Simulation summary

Formula & Symmetry & Case & Method & Lowest direct QP gap from one-shot GW starting from r2SCAN [eV] & Difference between the direct and fundamental band gaps (G0W0 from r2SCAN) [eV] & lab value \\
\hline
shortite Na$_2$Ca$_2$(CO$_3$)$_3$ & - & start: r²SCAN & G0W0@r²SCAN & 8.23 & 0.00 & optical gap 6.05 eV (powder, UV cutoff edge in diffuse reflectance) \\
Ba$_4$Pt$_3$O$_9$ & P1 & start: r²SCAN & G0W0@r²SCAN & 3.91 & 0.10 & - \\